monoclinic La2TaNbO8 (Cm) (1/1 SL) was studied in MN12-L, where its theoretical band gap E_g equals 3.8 eV.
Within r2SCAN, monoclinic Mg2CdO3 (Cc) is found to have a theoretical band gap E_g of 2.2 eV.
Within r2SCAN, Ba2GaSn6 (Fm-3m) is found to have a theoretical band gap E_g of 0.0 eV.
Within HSEsol, monoclinic CdAlSiN3 (P21) (ε_biax = +1.5% in the (100) plane) is found to have a theoretical band gap E_g of 3.3 eV.
In experiments on PtTe (R-3m), the band gap is 0 eV (a metal, no gap). Within HSE06, PtTe (R-3m) is found to have a theoretical band gap E_g of 0.0 eV.
La3Li2Sn2 (Immm) (+2.4% biaxial strain in the (001) plane, other dimensions held) was studied in vdW-DF2, where its theoretical band gap E_g equals 0.0 eV.
monoclinic CsS2O4 (P21/c) was studied in r2SCAN, where its theoretical band gap E_g equals 2.7 eV.
Ce4CI2BrCl2 (C2/m) was studied in HSE06, where its theoretical band gap E_g equals 0.0 eV.
trigonal CsRb3K2As2 (P3m1) was studied in WC, where its theoretical band gap E_g equals 0.0 eV.
orthorhombic FeRhNi4 (Amm2) was studied in r2SCAN, where its theoretical band gap E_g equals 0.0 eV.
triclinic HfZr3O8 (P1) was studied in HSE06, where its theoretical band gap E_g equals 5.5 eV.
triclinic RaSr3Co4O12 (P1) was studied in r2SCAN+U, where its theoretical band gap E_g equals 1.6 eV.
triclinic C15H14Br2N2O3 (P-1) was studied in HSE06, where its theoretical band gap E_g equals 3.3 eV.
Within PBEsol+D3, Ca2HgP2 (I4/mmm) (on the lattice of Sr2HgP2) is found to have a theoretical band gap E_g of 0.3 eV.
Within HSE06, tetragonal BeCuAgGeTe4 (I-4) (remark: doubtful) is found to have a theoretical band gap E_g of 0.3 eV.
monoclinic bismuth monophosphide (C2/m) was studied in HSE06, where its theoretical band gap E_g equals 0.0 eV.
Within r2SCAN+U, orthorhombic TmYCr2O8 (F222) (remark: 4f levels left out) is found to have a theoretical band gap E_g of 0.4 eV.
a (101)-oriented tetragonal AuAg5 surface (P4/mmm) (11.2 Å thick layer) was studied in HSE06, where its theoretical band gap E_g equals 0.0 eV.
Within vdW-DF3-opt1, tetragonal Pb2CdBi2 (I4/mmm) is found to have a theoretical band gap E_g of 0.0 eV.
Within HSE06, tetragonal CsNaS (P4/nmm) is found to have a theoretical band gap E_g of 3.6 eV.
A random mixed crystal of CuxAg1−xInTe2 (x = 0.65) (I-42d) was studied in HSE06, where its theoretical band gap E_g equals 1.0 eV.
tetragonal CaSr3Pd (I4mm) was studied in HSE06, where its theoretical band gap E_g equals 0.0 eV.
trigonal HfZrSi2C4 (P3m1) ((0001)-plane biaxial strain: +4.5%, cell clamped out of plane) was studied in PBEsol, where its theoretical band gap E_g equals 1.0 eV.
tetragonal Cd3Hg2S5 (I-4m2) was studied in BLYP, where its theoretical band gap E_g equals 0.3 eV.
Within HSE06+D3, SO2 (P21) (at 1.5 GPa) is found to have a theoretical band gap E_g of 4.0 eV.
Within HSE06, monoclinic Pb2HgO2Br2 (C2/m) is found to have a theoretical band gap E_g of 3.0 eV.
triclinic C10H10Cl2CdN6O2 (P-1) ((001)-plane biaxial strain: +2.4%, cell clamped out of plane) was studied in LAK, where its theoretical band gap E_g equals 3.0 eV.
Within WC, C11b Ti2Pd (ε_biax = +1.5% in the (110) plane) is found to have a theoretical band gap E_g of 0.0 eV.
orthorhombic PdPt5Ag2 (Immm) (+1.6% [001] uniaxial strain, lateral dimensions fixed) was studied in HISS, where its theoretical band gap E_g equals 0.0 eV.
Within HSE06, Rb3Y2PuO6 (C2/m) is found to have a theoretical band gap E_g of 2.5 eV.
When unstrained BeO (wurtzite, P63mc) is measured, the band gap is 10.6 eV. Within HSE06, wurtzite beryllium monoxide (P63mc) (+1.2% [1-100] uniaxial strain) is found to have a theoretical band gap E_g of 9.4 eV.
monoclinic Ti3SiO8 (P21/c) was studied in HSE06, where its theoretical band gap E_g equals 3.3 eV.